tetragonal HfAu4 (space group I4/m, No. 87) (element: Au) was studied in PBEsol, harmonic, at constant volume, where its harmonic heat capacity at 298 K by PBEsol equals 122.0 J/(mol K). Within PBEsol, harmonic, orthorhombic NiSiS (space group Pca2_1, No. 29) is found to have a ratio of the lowest phonon gap's upper edge to its lower (1 if there is no gap) by PBEsol of 1.02, a zero-point energy by PBEsol of 54.0 meV per atom and a vibrational entropy at 298 K by PBEsol of 60.9 J/(mol K). Within PET-OMAD-S (machine-learned potential), cubic LaPb3 (space group Pm-3m, No. 221) (at 2 GPa) is found to have a lowest optical phonon at the zone centre (negative if imaginary) of 56.76 cm⁻¹, a mean linear thermal expansion coefficient at 300 K of 20.71 10⁻⁶/K, a mean Grüneisen parameter at 300 K of 2.295, a heat capacity at constant pressure at 300 K of 103.08 J/(mol K) and an entropy at 298.15 K of 220.80 J/(mol K). Experimentally, LaPb3 (Pm-3m) at ambient pressure has a linear thermal expansion coefficient of 17.7 10⁻⁶/K (298 K, thermal expansion measured between 77 and 900 K). VW3 (space group Fm-3m) was studied in PBEsol, where its mean linear thermal expansion coefficient at 300 K equals 4.675 10⁻⁶/K, its mean Grüneisen parameter at 300 K equals 1.603, its heat capacity at constant pressure at 300 K equals 94.40 J/(mol K) and its entropy at 298.15 K equals 118.92 J/(mol K). Within PBEsol, cubic Zn4TeSe3 (space group P-43m, No. 215) is found to have a mean linear thermal expansion coefficient at 300 K of 7.632 10⁻⁶/K, a mean Grüneisen parameter at 300 K of 0.838, a heat capacity at constant pressure at 300 K of 191.28 J/(mol K), an entropy at 298.15 K of 300.40 J/(mol K) and a birefringence (extraordinary less ordinary index) of 0.000. trigonal Na2U3F12 (space group P3, No. 143) was studied in PBEsol, quasi-harmonic to first order, at constant pressure, with the electrons' part, if any, where its heat capacity at constant pressure at 300 K by PBEsol equals 406 J/(mol K). Within PET-OMAD-S (machine-learned potential), BGaAs2 (space group P-4m2) is found to have an entropy at 298.15 K of 101.76 J/(mol K). rhombohedral TlCaF3 (space group R-3, No. 148) was studied in a learned potential, harmonic, at constant volume, on a structure that the potential relaxed and DFT didn't, where its harmonic heat capacity at 298 K by a learned potential equals 113.5 J/(mol K). cubic AuIn2 (space group Fm-3m, No. 225) (at 2 GPa) was studied in PBEsol, where its lowest optical phonon at the zone centre (negative if imaginary) equals 125.0 cm⁻¹, its mean linear thermal expansion coefficient at 300 K equals 14.38 10⁻⁶/K, its mean Grüneisen parameter at 300 K equals 1.975, its heat capacity at constant pressure at 300 K equals 75.72 J/(mol K) and its entropy at 298.15 K equals 136.11 J/(mol K). Li2O (space group Fm-3m) was studied in LDA, where its lowest optical phonon at the zone centre (negative if imaginary) equals 480.7 cm⁻¹, its mean linear thermal expansion coefficient at 300 K equals 17.62 10⁻⁶/K, its mean Grüneisen parameter at 300 K equals 1.353, its heat capacity at constant pressure at 300 K equals 51.63 J/(mol K) and its entropy at 298.15 K equals 33.87 J/(mol K). In experiments on it, the linear thermal expansion coefficient is 33.6 10⁻⁶/K (298 to 1273 K), the heat capacity is 54.1 J/(mol K) (298 K) and the standard entropy is 37.7 J/(mol K) (cubic, 298 K). Within LDA, Ag (space group Fm-3m) is found to have a mean linear thermal expansion coefficient at 300 K of 15.00 10⁻⁶/K, a mean Grüneisen parameter at 300 K of 2.478, a heat capacity at constant pressure at 300 K of 25.16 J/(mol K) and an entropy at 298.15 K of 40.12 J/(mol K). Experiment gives it a linear thermal expansion coefficient of 18.9 10⁻⁶/K (298 K, CRC Handbook value), a Grüneisen parameter of 2.4 (300 K, nominal value), a heat capacity of 25.2 J/(mol K) (fcc, 293 K) and a standard entropy of 42.55 J/(mol K) (native silver, 298 K). Na3CoF6 (space group P21/c) was studied in harmonic phonons (r2SCAN+U, with PBEsol+U's Born charges), where its mean phonon frequency by r2SCAN+U equals 247 cm⁻¹, its top of the phonon spectrum by r2SCAN+U equals 573 cm⁻¹, its zero-point energy by r2SCAN+U equals 45.9 meV per atom and its harmonic heat capacity at 298 K by r2SCAN+U equals 217 J/(mol K). orthorhombic CeCoSi2 (space group Cmcm, No. 63) was studied in PBEsol, quasi-harmonic to first order, at constant pressure, where its heat capacity at constant pressure at 300 K by PBEsol equals 93.2 J/(mol K). Within PBEsol, hexagonal ZnS is found to have a lowest optical phonon at the zone centre (negative if imaginary) of 69.06 cm⁻¹, a mean linear thermal expansion coefficient at 300 K of 6.462 10⁻⁶/K, a thermal expansion coefficient across the c axis at 300 K of 6.775 10⁻⁶/K, a thermal expansion coefficient along the c axis at 300 K of 5.836 10⁻⁶/K, a mean Grüneisen parameter at 300 K of 0.786 and a heat capacity at constant pressure at 300 K of 45.20 J/(mol K). In experiments on it, the linear thermal expansion coefficient is 6.2 10⁻⁶/K (wurtzite 2H, 298 K, average coefficient). In experiments on ZnS (F-43m), the heat capacity is 46 J/(mol K) (298.15 K, evaluated table of thermochemical data). In experiments on ZnS (phase not stated), the Grüneisen parameter is 0.63 (298 K). zinc-blende GaP (space group F-43m) was studied in PBEsol, where its mean linear thermal expansion coefficient at 300 K equals 4.952 10⁻⁶/K, its mean Grüneisen parameter at 300 K equals 0.703, its heat capacity at constant pressure at 300 K equals 43.76 J/(mol K) and its entropy at 298.15 K equals 52.38 J/(mol K). In experiments on it, the linear thermal expansion coefficient is 4.7 10⁻⁶/K (cubic, single crystal, 300 K), the Grüneisen parameter is 0.76 (high-temperature value, thermal expansion), the heat capacity is 43.64 J/(mol K) and the standard entropy is 54.89 J/(mol K) (zincblende, 298 K). Within PET-OMAD-S (machine-learned potential), zinc blende BeSe (at 8 GPa) is found to have a mean linear thermal expansion coefficient at 300 K of 4.744 10⁻⁶/K, a mean Grüneisen parameter at 300 K of 0.760, a heat capacity at constant pressure at 300 K of 37.60 J/(mol K) and an entropy at 298.15 K of 41.10 J/(mol K). fluorite-type LuH2 (space group Fm-3m, No. 225) was studied in PBEsol, where its mean linear thermal expansion coefficient at 300 K equals 5.714 10⁻⁶/K, its mean Grüneisen parameter at 300 K equals 0.967, its heat capacity at constant pressure at 300 K equals 32.31 J/(mol K) and its entropy at 298.15 K equals 43.83 J/(mol K). B2 ThSe (element: Th) was studied in PBEsol, harmonic, where its ratio of the lowest phonon gap's upper edge to its lower (1 if there is no gap) by PBEsol equals 1, its zero-point energy by PBEsol equals 22.6 meV per atom, its vibrational entropy at 298 K by PBEsol equals 79.4 J/(mol K), its mean frequency of Th's vibrations by PBEsol equals 102 cm⁻¹, its mean force constant of Th by PBEsol equals 154 N/m and its root-mean-square displacement of Th along one axis at 0 K by PBEsol equals 0.028 Å. NaMgAs (space group P4/nmm) was studied in PET-OMAD-S (machine-learned potential), where its lowest optical phonon at the zone centre (negative if imaginary) equals 85.53 cm⁻¹, its mean linear thermal expansion coefficient at 300 K equals 31.18 10⁻⁶/K, its thermal expansion coefficient across the c axis at 300 K equals 36.62 10⁻⁶/K, its thermal expansion coefficient along the c axis at 300 K equals 20.31 10⁻⁶/K, its mean Grüneisen parameter at 300 K equals 1.771 and its heat capacity at constant pressure at 300 K equals 73.95 J/(mol K). tetragonal ZnCdTe2 (space group P-4m2, No. 115) was studied in PBEsol, where its lowest optical phonon at the zone centre (negative if imaginary) equals 44.62 cm⁻¹, its mean linear thermal expansion coefficient at 300 K equals 6.887 10⁻⁶/K, its mean Grüneisen parameter at 300 K equals 0.725, its heat capacity at constant pressure at 300 K equals 97.28 J/(mol K) and its entropy at 298.15 K equals 177.64 J/(mol K). AlB2-type HfB2 (space group P6/mmm, No. 191) was studied in PBEsol, where its lowest optical phonon at the zone centre (negative if imaginary) equals 450.8 cm⁻¹, its mean linear thermal expansion coefficient at 300 K equals 4.687 10⁻⁶/K, its thermal expansion coefficient across the c axis at 300 K equals 3.953 10⁻⁶/K, its thermal expansion coefficient along the c axis at 300 K equals 6.154 10⁻⁶/K, its mean Grüneisen parameter at 300 K equals 1.358 and its heat capacity at constant pressure at 300 K equals 48.39 J/(mol K). Experimentally, it has a linear thermal expansion coefficient of 6.6 10⁻⁶/K (mean coefficient, dilatometry), a linear thermal expansion coefficient of 6.39 10⁻⁶/K (polycrystal, in the basal plane, 298 to 1023 K, high-temperature X-ray diffraction), a linear thermal expansion coefficient of 6 10⁻⁶/K (along c, 300 K, high-temperature X-ray powder diffraction) and a heat capacity of 11.89 cal/(mol K) (293 K). Within PET-OMAD-S (machine-learned potential), rhombohedral Ga3AlAs4 (space group R3m, No. 160) is found to have a lowest optical phonon at the zone centre (negative if imaginary) of 46.82 cm⁻¹, a mean linear thermal expansion coefficient at 300 K of 5.991 10⁻⁶/K, a thermal expansion coefficient across the c axis at 300 K of 5.912 10⁻⁶/K, a thermal expansion coefficient along the c axis at 300 K of 6.150 10⁻⁶/K, a mean Grüneisen parameter at 300 K of 0.690 and a heat capacity at constant pressure at 300 K of 185.12 J/(mol K). monoclinic TlBiSe2 (space group C2/m, No. 12) was studied in PBEsol, where its mean linear thermal expansion coefficient at 300 K equals 19.48 10⁻⁶/K, its mean Grüneisen parameter at 300 K equals 1.759, its heat capacity at constant pressure at 300 K equals 101.16 J/(mol K) and its entropy at 298.15 K equals 203.44 J/(mol K). Within PBEsol, cubic TiOS (space group P2_13, No. 198) is found to have a lowest optical phonon at the zone centre (negative if imaginary) of 174.2 cm⁻¹, a mean linear thermal expansion coefficient at 300 K of 6.375 10⁻⁶/K, a mean Grüneisen parameter at 300 K of 1.139, a heat capacity at constant pressure at 300 K of 60.87 J/(mol K) and an entropy at 298.15 K of 57.15 J/(mol K). Within PBEsol, rock salt CsBr is found to have a mean linear thermal expansion coefficient at 300 K of 38.47 10⁻⁶/K, a mean Grüneisen parameter at 300 K of 1.646, a heat capacity at constant pressure at 300 K of 52.36 J/(mol K) and an entropy at 298.15 K of 117.00 J/(mol K). Measurements on CsBr (Pm-3m) find a linear thermal expansion coefficient of 47.9 10⁻⁶/K (293 to 323 K), a Grüneisen parameter of 1.93 (expansion), a heat capacity of 52.93 J/(mol K) (298 K) and a standard entropy of 113.1 J/(mol K) (298 K). half-Heusler MgCuBi (space group F-43m) was studied in PBEsol, where its lowest optical phonon at the zone centre (negative if imaginary) equals 142.9 cm⁻¹, its mean linear thermal expansion coefficient at 300 K equals 16.96 10⁻⁶/K, its mean Grüneisen parameter at 300 K equals 1.743, its heat capacity at constant pressure at 300 K equals 74.13 J/(mol K) and its entropy at 298.15 K equals 116.40 J/(mol K). rhombohedral PdCdF6 (space group R-3, No. 148) was studied in PBEsol, where its lowest optical phonon at the zone centre (negative if imaginary) equals 115.4 cm⁻¹, its mean Grüneisen parameter at 300 K equals 0.545, its heat capacity at constant pressure at 300 K equals 167.36 J/(mol K) and its entropy at 298.15 K equals 208.24 J/(mol K). Within PBEsol, rock salt YSb is found to have a mean linear thermal expansion coefficient at 300 K of 10.79 10⁻⁶/K, a mean Grüneisen parameter at 300 K of 1.503, a heat capacity at constant pressure at 300 K of 49.20 J/(mol K) and an entropy at 298.15 K of 77.90 J/(mol K). Within PBEsol, MgZnSSe (space group P3m1) is found to have an entropy at 298.15 K of 127.80 J/(mol K). Within LDA, zinc-blende AlP (space group F-43m) is found to have a mean linear thermal expansion coefficient at 300 K of 2.869 10⁻⁶/K, a mean Grüneisen parameter at 300 K of 0.456, a heat capacity at constant pressure at 300 K of 41.18 J/(mol K) and an entropy at 298.15 K of 42.00 J/(mol K). In the lab, AlP (F-43m) shows a linear thermal expansion coefficient of 4.5 10⁻⁶/K (300 K), a heat capacity of 42.2 J/(mol K) (300 K) and a standard entropy of 11.3 cal/(mol K) (298 K). Within PET-OMAD-S (machine-learned potential), tetragonal CuRh (space group P4/mmm, No. 123) is found to have a mean linear thermal expansion coefficient at 300 K of 15.14 10⁻⁶/K, a mean Grüneisen parameter at 300 K of 3.150, a heat capacity at constant pressure at 300 K of 49.12 J/(mol K) and an entropy at 298.15 K of 65.40 J/(mol K). Within a learned potential, harmonic, on a structure that the potential relaxed and DFT didn't, tetragonal RbBeVS4 (space group I-4, No. 82) is found to have a ratio of the lowest phonon gap's upper edge to its lower (1 if there is no gap) by a learned potential of 1.07, a zero-point energy by a learned potential of 47.0 meV per atom and a vibrational entropy at 298 K by a learned potential of 212.1 J/(mol K).